Simulation summary

formula, system, functional, RPBE equilibrium volume [A^3/atom], ΔE_f (RPBE) [eV/atom], largest atomic magnetic moment calculated with the RPBE functional [Bohr magnetons], experimental value
orthorhombic CuGeO3, compare: mixture, RPBE, 18.20, -1.074, 0.56, volume = 11.98 Å³/atom (diffraction)